Computed values

Formula & Space group & System & Method & Remark & Result & measured \\
\hline
Bi$_3$GaS$_6$ & #36 & S$_\text{Bi}$, site 8b at 0.19 0.4 0.07 & r2SCAN+rVV10 with HSE06 band edges & further charges may be stable & ZPL of the conduction-band-to-defect transition (initial charge state +1) 1.21 eV; classical electron capture barrier for charge state +1 0.00 eV & - \\
Sr$_3$MgRh$_2$O$_9$ & #164 & - & r2SCAN & - & highest spin moment in any atom-centred sphere 0.88 μB & - \\
HP3-silicon(IV) sulfide & - & - & PBEsol & - & lowest Γ-point phonon frequency excluding acoustic modes (imaginary reported as negative) 115.6 cm⁻¹; directionally averaged lattice thermal conductivity κ$_L$ at 300 K 10.59 W/(m K); lattice thermal conductivity perpendicular to the c axis at 300 K 9.495 W/(m K); lattice thermal conductivity in the c direction at 300 K 12.78 W/(m K); isotopically pure lattice thermal conductivity κ$_{pure}$ at 300 K, averaged over x, y and z 10.76 W/(m K) & - \\
Cu$_2$CdSnSeSTe$_2$ & #8 & - & PET-OMat-S (machine-learned potential) & - & V/N 27 Å³/atom & - \\
CuTiS$_2$ & #160 & - & r2SCAN & - & Cu 3d orbital occupancy per atom 9.7; centre of gravity of the occupied Cu 3d states with respect to the Fermi energy -2.82 eV; Ti 3d orbital occupancy per atom 2.8; centre of gravity of the occupied Ti 3d states with respect to the Fermi energy -2.81 eV; S 3p orbital occupancy per atom 4.7; centre of gravity of the occupied S 3p states with respect to the Fermi energy -4.55 eV & - \\
Hf$_2$Ni$_3$CuGa$_2$ & #156 & - & r2SCAN & - & calculated electronic band gap E$_g$ with SOC included 0.00 eV & - \\
KNaRuO$_4$ & #11 & - & r2SCAN & - & electron effective mass along the a axis 20 m₀; electron effective mass m$_e$* along the b direction 21 m₀ & - \\
BaBAsS4 & Pnma & at 300 K & r2SCAN+rVV10 & - & κ$_{lat}$ 1.8 W/(m K); κ$_L$ (isotopically pure) 1.8 W/(m K); phonon thermal conductivity κ$_{ph}$ in grains of size 100 nm 1.4 W/(m K); phonon thermal diffusivity D$_{ph}$ 1.3 mm²/s; C$_V$ per unit volume 1.42 MJ/(m³ K); heat-capacity-weighted relative anharmonic linewidth (% of phonon frequency) 2.5 & - \\
ordered Si$_{0.2}$Ge$_{0.8}$ & #166 & +2% biaxial strain in the (11-20) plane & MACE-MPA-0 (machine-learned potential) & - & V/N 23 Å³/atom & - \\
BiMn$_3$O$_8$ & #212 & - & r2SCAN+U & - & bulk modulus B 97 GPa & - \\
YCu$_4$ZnGa$_2$ & #166 & - & r2SCAN & - & resistivity–mean free path product along the worst axis 14.4 ×10⁻¹⁶ Ω m² & - \\
RhCu4Al5 & P4/mmm & - & PBEsol & - & lowest Γ-point phonon frequency excluding acoustic modes (imaginary reported as negative) 78.78 cm⁻¹ & - \\
ZrAsTe & #71 & - & r2SCAN & - & magnetic moment per atom 0.0 μB per atom & - \\
La$_4$Sb$_2$PN$_2$ & #12 & - & r2SCAN+rVV10 & - & EFG tensor eigenvalue V$_{zz}$ for Sb 29.1 ×10²¹ V/m²; EFG asymmetry (Sb) 0.92; magnitude of e²qQ/h at the Sb site 382 MHz; highest nuclear quadrupole resonance frequency of antimony 102 MHz; EFG tensor eigenvalue V$_{zz}$ for P 1.80 ×10²¹ V/m²; EFG asymmetry (P) 0.85 & - \\
Cs$_3$Rb$_3$MgF$_8$ & #166 & - & r2SCAN & - & Cs 5p orbital occupancy per atom 5.9; Cs 5p-band center vs. VBM (occupied states) -5.40 eV; Rb 4p orbital occupancy per atom 6.0; Rb 4p-band center vs. VBM (occupied states) -7.65 eV; F 2p orbital occupancy per atom 5.9; F 2p-band center vs. VBM (occupied states) -0.66 eV & - \\
A15 Nb$_3$Pt & - & -3% biaxial strain in the (110) plane & HSE12s & - & V/N 17 Å³/atom & unstrained Nb3Pt (Pm-3n): volume = 17.13 Å³/atom (diffraction) \\